## As₂Te₃ in I2₁3
r2SCAN meta-GGA results
bulk modulus K: 1 GPa
expt.: As2Te3 (C2/m): bulk modulus 24 GPa (powder, high-pressure X-ray diffraction)

## RhBi₂ in C2/m
r2SCAN+rVV10 results
bulk modulus K: 50 GPa

## Mg6InSn in P4/mmm
r2SCAN meta-GGA results
bulk modulus K: 46 GPa

## Pt₃In₂ in P6₃/mmc
r2SCAN meta-GGA results
bulk modulus K: 145 GPa